With r2SCAN, we obtain for ordered Zr₂In₀.₅Ga₀.₅C in No. 187 an interband ε2 at 3 eV of 12 and an interband ε2 at 5 eV of 11.
Calculations on the holmium sulfide Ho₅S₇ in No. 12 with r2SCAN yield an E_f of -2.40 eV/atom.
Measurements on MnPSe3 (R-3) find an ordered moment of 4.74 μB (for Mn, 4.2 K, neutron powder diffraction). Calculations on manganese phosphorus triselenide (MnPSe₃) in No. 148 with LAK yield a Mn spin moment of 4.46 μB.
Calculations on Br₆CuKTe in No. 5 with r²SCAN+rVV10 shifted to the HSE06 gap yield a long-wavelength limit of the optical refractive index n∞ of 2.27, a high-frequency relative permittivity of 5.16, an optical constant n at 589 nm of 2.69, an optical anisotropy Δn in the long-wavelength limit of 0.187, a Δn(589 nm) of 0.566 and an energy at which direct absorption first reaches 1 per micrometre of 2.27 eV.
With r2SCAN, we obtain for the palladium platinum antimonide Pd₃Pt₂Sb in No. 65 a L* of 82, a CIELAB red-green coordinate a* of 0.00, a CIELAB yellow-blue coordinate b* of 4 and a chroma in the CIE L*a*b* colour space of 4.
Calculations on NbMoIr2Co4 in Amm2 with r2SCAN yield a density of states within about 0.2 eV of the Fermi energy of 0.462 states/eV per atom, a DOS spin polarization near EF of -7.46 %, a Hill shear modulus of 135.6 GPa, a polycrystalline Young's modulus (Hill) of 345.2 GPa, a maximum site-projected spin moment of 1.265 μB and a ν_VRH of 0.273.
With r2SCAN, we obtain for a (101)-oriented surface of ruthenium zinc oxide Ru₂ZnO₆ in No. 136 (slab thickness = 8.1 Å) a mean distance to the closest neighbouring atom of 1.838 Å, a separation of the film's two opposite outermost atomic planes of 8.666 Å and a minimum interatomic distance of 1.668 Å.
With LDA, we obtain for intermetallic TiFe in No. 221 a bulk modulus K of 227 GPa.
With r2SCAN, we obtain for La₂O₄ in No. 12 (600 K) a κ_lat of 4.3 W/m-K, a lattice thermal conductivity without isotope scattering of 4.3 W/m-K, a κph with boundary scattering for 100 nm grains of 3.3 W/m-K, a lattice contribution to the thermal diffusivity of 1.7 mm²/s, a heat capacity at constant volume (Cv) of 2.54 MJ/(m³ K) and a heat-capacity-weighted anharmonic phonon linewidth as a percentage of frequency of 5.9.
Calculations on GdAlO₃ (100) with an Au (111) overlayer, lattice match 3 with r²SCAN+rVV10 with HSE06 band edges (remark: this method failed a lab check: a barrier's change between two metals on one substrate; 4f levels left out) yield a φBn of 3.45 eV and a φBp of 3.38 eV.
With r2SCAN, we obtain for ordered K₀.₅Na₀.₅PbMgInSe₄ in No. 12 an average volume per atom of 25.1 Å³/atom.
Calculations on the sodium magnesium fluoride Na₃Mg₂F₇ in No. 139 with HSE06 yield a calculated smallest direct band-gap energy Eg,dir of 8.38 eV and a calculated band gap with SOC of 8.21 eV.
With r2SCAN, we obtain for intermetallic Mg₂Co₂In in No. 71 a largest magnetic moment from the spin density integrated over an atomic sphere of 1.49 μB.
Calculations on CrB-type HfAl in Cmcm with r2SCAN yield a per-atom electron population of the occupied Hf(5d) states of 3.1, an occupied Hf 5d band centre relative to EF of -1.71 eV, a per-atom electron population of the occupied Al(3p) states of 2.3 and an occupied Al 3p band centre relative to EF of -2.89 eV.
Calculations on intermetallic Co₂Ag in No. 139 with PBEsol yield a magnetic moment of 1.07 μB per atom.
Calculations on BaLa2Te3 in Immm with r²SCAN+rVV10 yield a Ba 5d partial density of states at the Fermi level per eV per Ba atom of 0.47, a La 5d partial density of states at the Fermi level per eV per La atom of 0.94, a La 4f partial density of states at the Fermi level per eV per La atom of 0.21, a Te 5s partial density of states at the Fermi level per eV per Te atom of 0.003 and a Te 5p partial density of states at the Fermi level per eV per Te atom of 0.059.
Calculations on a (101)-oriented surface of Ruddlesden-Popper FeO₄Sr₂ (FeO termination above O) with r2SCAN yield a workfunction of 4.68 eV.
Calculations on rutile magnesium fluoride in No. 136 with r2SCAN yield an electron-phonon contribution to the band gap temperature coefficient at room temperature (fixed lattice) of -1.03 meV/K, an explicit (electron-phonon) part of the zero-point shift of Eg of -810 meV and a phonon-induced band gap shift at room temperature (fixed lattice, including zero-point motion) of -954 meV.
Calculations on V2CuSi in P4/mmm with LDA (VWN) (remark: doubtful) yield an avg. Fermi velocity vF of 3.635 10⁵ m/s.
With HSE06, we obtain for the (v_Zr + Ta_Zr) complex in baddeleyite (zirconia) (remark: the host may rearrange around Ta_Zr–v_Zr(+1)) a μ_spin(q = +1) of 0 μB.
With r2SCAN, we obtain for intermetallic Ta₅Pd in No. 65 a bulk modulus K of 208 GPa.
With r2SCAN, we obtain for the yttrium gallium oxide Y₃GaO₆ in No. 36 an E_f of -3.45 eV/atom.
Calculations on MgZr2Al3 in R-3m with r2SCAN yield an interband ε2 at 0.5 eV of 44, an interband ε2 at 0.75 eV of 31, an interband ε2 at 1 eV of 33, an interband ε2 at 1.25 eV of 29, an interband ε2 at 1.5 eV of 28 and an interband ε2 at 2 eV of 26.
Calculations on a (0001)-oriented surface of barium aluminosilicate (BaAl₂Si₂O₈) in No. 147 (a half-occupied layer of Ba termination above 3 O) with r2SCAN yield a height of occupied surface states above the valence-band maximum (VBM) of 0.45 eV and a half the trace of the surface stress tensor (tensile positive) of -3.0 N/m.